LiNiF4 (C2/m) by r2SCAN+U → magnetic moment 0.00 μ_B/atom
KPbCuCl4 (P21/m) by r2SCAN+rVV10 → principal EFG component V_zz at the K site -1.07 ×10²¹ V/m², EFG asymmetry parameter η at the K site 0.20, unsigned quadrupole coupling constant (QCC) of K 1.56 MHz, highest K NQR frequency 0.786 MHz, principal EFG component V_zz at the Pb site 16.6 ×10²¹ V/m², EFG asymmetry parameter η at the Pb site 0.39
LaH2I3 (C2/m) by r2SCAN+rVV10 → formation energy per atom -1.09 eV per atom
Y4SbS2 (Cmcm) by r2SCAN → imaginary dielectric function ε_2 (interband only) at 0.5 eV 50, imaginary dielectric function ε_2 (interband only) at 0.75 eV 47, imaginary dielectric function ε_2 (interband only) at 1 eV 28, imaginary dielectric function ε_2 (interband only) at 1.25 eV 18, imaginary dielectric function ε_2 (interband only) at 1.5 eV 13, imaginary dielectric function ε_2 (interband only) at 2 eV 9.9
β-trisilicon tetranitride (P63/m), aluminum incorporated on the silicon sublattice paired with hydrogen in an interstitial position (Al_Si–H_i) by HSE06 → association energy (isolated defects minus complex) for E_F at the VBM 0.34 eV, association energy (isolated defects minus complex) for E_F at midgap 0.94 eV, association energy (isolated defects minus complex) for E_F at the CBM -0.44 eV, association energy (isolated defects minus complex) for neutral pair from neutral constituents 4.30 eV
SrCu2S2 (P-3m1) by r2SCAN → cell volume per atom 18.6 Å³/atom
ZnSn0.375Ge0.625P2 (I-42d), random-alloy phase by r2SCAN → ΔE_mix 9.6 meV/atom, regular-solution interaction parameter 0.163 eV per shared site, ρ 4.31 g/cm3, excess volume relative to Vegard's law 0.1 %
potassium metazirconate (Pnma), evaluated at temperature T = 300 K by r2SCAN → median group velocity of heat-carrying phonons along the direction of lowest thermal conductivity 1.8 km/s, τ_median of heat carriers along the axis of smallest κ 2.2 ps
Y2Pt (Pnma) by r2SCAN → L* value 77, CIELAB a* (+ red, − green) -2, CIE 1976 b* coordinate 12, CIELAB chroma 13
LiVTe2 (P63/mmc) by PET-MAD-S 1.6 (machine-learned potential) (remark: without LO-TO splitting) → ω_max(Γ) 305 cm-1
V3MnFe2 (P4/mmm) by r2SCAN (remark: metallic, and in good metals electrons carry most of the heat) → ratio of bulk to shear moduli (K/G) 1.19, compressional wave velocity 6.01 km/s, shear wave velocity 3.78 km/s, average sound velocity 4.17 km/s, Debye temp. 526 K, amorphous limit of the lattice thermal conductivity 1.4 W/m-K
WC-ended W2C(110)–Re(0001) interface by r2SCAN+rVV10 → W_sep 5.23 J m⁻², W_adh (upper limit 2 × metal surface energy) 5.23 J m⁻², contact angle 51 degrees, interfacial distance 1.41 Å
Sr2Ag3Au (Fmmm) by r2SCAN → imaginary dielectric function ε_2 (interband only) at 0.5 eV 44, imaginary dielectric function ε_2 (interband only) at 0.75 eV 16, imaginary dielectric function ε_2 (interband only) at 1 eV 7.0, imaginary dielectric function ε_2 (interband only) at 1.25 eV 9.4, imaginary dielectric function ε_2 (interband only) at 1.5 eV 19, imaginary dielectric function ε_2 (interband only) at 2 eV 11
tetragonal spinel ferrous chromite by r2SCAN+U and HSE06 → centre of the most intense infrared absorption band 457 cm-1, band strength A of the most intense IR absorption 2388 km/mol, sum of IR intensities 5722 km/mol, highest infrared-active longitudinal optical mode frequency 708 cm-1
C6H12Cl4N2O2Sn (P-1) by r2SCAN+rVV10 → effective mass of holes at 2° to the a-axis 2.4 m_e, hole effective mass at 6° from the normal to the ac plane 10 m_e
Rb4Au6S5 (P-62c) by r2SCAN+rVV10 → energy spacing of the two uppermost valence bands 0.00 eV
CH10AlFN2O6P2 (Cmcm), sulfur incorporated on the fluorine sublattice (S_F) by r2SCAN+rVV10 with HSE06 band edges → number of unpaired electrons in the +3 charge state 0.00, number of unpaired electrons in the +2 charge state 1, number of unpaired electrons in the +1 charge state 0.00, number of unpaired electrons in the 0 charge state 1, number of unpaired electrons in the -1 charge state 0.00
AgAlTeS (Cc) by r2SCAN+rVV10 → energy spacing of the two uppermost valence bands 0.33 eV
ceria (ceric oxide) (Fm-3m) by r2SCAN+U → bulk modulus B_0 192 GPa [observed: bulk modulus = 195 GPa (cubic fluorite, single crystal, high-pressure single-crystal XRD)]
Al3ScO6 (R-3) by TASK → computed E_g (direct) 6.347 eV
CuScOTe (P4/nmm) by r2SCAN → frequency of the highest phonon mode 589 cm-1, highest long-wavelength LO phonon frequency ω_LO 566 cm-1, first moment of the normalized phonon density of states 212 cm-1, T_D derived from the average phonon frequency 407 K, widest phononic band gap 0 cm-1, E_ZPE 39.4 meV/atom
Zr2PdAu (Pmc21) by r2SCAN → ω_p 2.54 eV, RMS Fermi velocity 2.31 ×10⁵ m/s, resistivity–mean free path product (ρλ) 19.5 ×10⁻¹⁶ Ω m², min. plasma freq. 2.43 eV, largest principal plasma frequency 2.60 eV, ρ × λ (best axis) 17.2 ×10⁻¹⁶ Ω m²
CaMnFeAs2 (I-4m2) by r2SCAN → density of electronic states at ε_F 0.14 per eV per atom
cubic Zn2Ti3O8, free carriers (electrons) by r2SCAN + spin-orbit coupling → absolute Seebeck coefficient S(T = 600 K) at doping level N = 1e+18 cm⁻³ -575 μV K⁻¹, absolute Seebeck coefficient S(T = 600 K) at doping level N = 1e+19 cm⁻³ -378 μV K⁻¹, absolute Seebeck coefficient S(T = 600 K) at doping level N = 1e+20 cm⁻³ -191 μV K⁻¹
Hf2AlSiGe (Imm2) by r2SCAN (remark: without LO-TO splitting) → ω_max(Γ) 431 cm-1
VS3 (P-1), [100], [010] shear strain component = +4.5% by PBEsol+DMFT → largest lasting magnetic moment of any d shell in the paramagnetic regime 1.012 Bohr magnetons, largest instantaneous d-electron local moment 1.927 Bohr magnetons, mass enhancement m*/m 3.335
YScPt2Ga2 (P-3m1) by PBEsol + spin-orbit coupling → superconducting gap Δ 0.20 meV, superconducting gap spread 30 %, λ_L 53 nm, superconducting coherence length 380 nm, electronic heat capacity coefficient renormalised by electron-phonon coupling 10 mJ/(K² mol of formula units), N(E_F) for both spins 0.46 per eV per atom
Sr3Pt4Ga7 (P-1), zinc incorporated on the platinum sublattice (Zn_Pt) (5-fold site), sublattice concentration 1/8 by PBEsol → ΔE_sub 1.53 eV
Co2(PO4)Cl (C2/c) by r2SCAN+U → principal EFG component V_zz at the P site -2.45 ×10²¹ V/m², EFG asymmetry parameter η at the P site 0.52, principal EFG component V_zz at the Cl site 5.59 ×10²¹ V/m², EFG asymmetry parameter η at the Cl site 0.46, unsigned quadrupole coupling constant (QCC) of Cl 11.0 MHz, highest Cl NQR frequency 5.72 MHz
Sr2GaNbO6 (Fm-3m) by N12 → m_h* (harmonic average over directions) 1.265 m_e
Sc3Pd2Si3 (Cmcm) by r2SCAN → formation energy per atom -0.98 eV per atom
L12 TiPd3, (111) biaxial strain, ε = +0.75% by HSE06 → min. optical phonon freq. at Γ (imag. as negative) 116.6 cm-1